Na8Li(CN2)3(N3)3 (space group R3m, rhombohedral)
functional: r2SCAN
total magnetic moment per atom: 0.0 μ_B/atom

NaLiPdF5 (space group C2/c)
functional: r2SCAN shifted to the HSE06 gap
computed blueshift of the absorption onset from the bandgap: 0.05 eV
photon energy hν at the 10 per micron onset of direct absorption: 3.23 eV
linear absorption coefficient (direct transitions, 589 nm): 0.00 per μm
photovoltaic efficiency limit of a 0.5 μm film from direct optical transitions: 5.0 %

Cs2ZnP2Se6 (space group P-1)
functional: r2SCAN+rVV10 shifted to the HSE06 gap
long-wavelength refractive index: 2.29
optical dielectric constant: 5.24
n(589 nm): 2.43
double refraction at long wavelengths: 0.210
birefringence (λ = 589 nm): 0.247
Abbe's number: 12

GeSi2 (space group I-4m2, tetragonal), -1% (001) biaxial strain
functional: LDA
energy relative to the unstrained structure: 2.110 meV atom⁻¹
average in-plane stress (tensile positive): -1.664 GPa

Mn3Sb4(N2H4)2(OH)2S8 (space group P-1, triclinic)
functional: r2SCAN+rVV10
mass-specific isochoric heat capacity at 298 K: 0.500 kJ/(kg K)

YMg4Cu2 (space group Cmmm, orthorhombic)
functional: r2SCAN
optical absorption per unit volume of a small spherical particle in water between 400 and 700 nm: 17 μm²/μm³
optical absorption per unit volume of a small spherical particle in water between 700 and 1350 nm: 3.8 μm²/μm³

RbSrNb2O6 (space group P4/mmm)
functional: r2SCAN
formation energy per atom: -2.9 eV atom⁻¹

Rb2GeBr2Cl4 (space group I4/mmm, tetragonal)
functional: r2SCAN+rVV10
conduction-band effective mass parallel to the ab plane: 0.51 m₀
me*[001]: 0.39 m₀

PrTiN2 (101) (space group Pmmn, orthorhombic)
functional: r2SCAN
remark: on (101), with the saddle 0.60 eV below the gas
Ea(NH3(g) dissociative adsorption, r2SCAN): 0.00 eV

low-temperature orthorhombic La2CuO4 (001)
functional: r2SCAN
surface energy γ: 1.0 J/m²

BaY2SiO3N2 (space group Fmmm)
functional: an estimate of Ce³⁺'s light (PBEsol ΔSCF and a learned potential's force constants, scaled to measurement)
estimated photon energy of 5d → 4f emission from trivalent cerium: 1.97 eV

NiNb2O6 (space group P42/mnm, tetragonal)
functional: r2SCAN+U
crystallographic density Dx: 5.55 g/cm3

Sc3Ti2NbN6 (space group C2/m, monoclinic)
functional: r2SCAN
bulk modulus B0: 259 GPa

Fr3Am(PO4)2 (space group P-3m1, trigonal)
functional: HSE06
computed band gap: 3.5 eV

RhPdSn (space group Pnma, orthorhombic)
functional: r2SCAN
shear modulus G: 43.2 GPa
Young's modulus (Y): 119 GPa
Poisson ratio: 0.38
crystallographic density Dx: 11.2 g/cm3
bulk modulus: 167 GPa
universal elastic anisotropy index: 0.60

CaLaNiSi (space group R3m, rhombohedral)
functional: r2SCAN+rVV10
convex hull distance ΔE_hull: 79 meV atom⁻¹
cohesive energy (E_coh): 4.54 eV atom⁻¹
crystallographic density Dx: 4.11 g/cm3

MnPd4Au7 (space group P-1, triclinic)
functional: r2SCAN
shear modulus G: 37.9 GPa
Young's modulus (Y): 105 GPa
Poisson ratio: 0.39
crystallographic density Dx: 15.7 g/cm3
bulk modulus: 159 GPa
universal elastic anisotropy index: 0.94

YRu2GeSi (space group I4mm, tetragonal)
functional: rMS-RPBEl
volume per atom: 17 A^3/atom

SrPd2Al (space group P63/mmc, hexagonal)
functional: SevenNet-l3i5 (machine-learned potential)
lowest optical phonon frequency at Γ (imaginary shown as negative): 41.68 1/cm

EuCuIn4 (space group Cmcm), (001) surface, ending in half a plane of EuCuIn over In
functional: r2SCAN
atom-projected moment m of the Eu atoms closest to the surface: 6.92 μB

BiMnO(PO4) (space group P21/c, monoclinic)
functional: r2SCAN+U shifted to the HSE06 gap
refractive index at 44° from [001] at a wavelength of 589 nm: 1.92
refractive index n along [010] at λ = 589 nm: 1.95
refractive index n at 21° from [100] (λ = 589 nm): 1.96

CsKMoOF5 (space group Imm2), +1% biaxial strain in the (010) plane
functional: SevenNet-l3i5 (machine-learned potential)
volume per atom: 22 A^3/atom

ZrCoAs (space group Pnma, orthorhombic)
functional: r2SCAN
electric field gradient Vzz at Zr: -4.09 ×10²¹ V/m²
electric field gradient asymmetry η at the zirconium nucleus: 0.33
size of the Zr NMR quadrupolar coupling CQ: 17.4 MHz
max. NQR freq. (Zr): 5.12 MHz
electric field gradient Vzz at Co: 1.65 ×10²¹ V/m²
electric field gradient asymmetry η at the cobalt nucleus: 0.28

Ga3P2As (space group Pmm2)
functional: PBEsol
remark: without LO-TO splitting
highest optical phonon frequency at Γ: 374 1/cm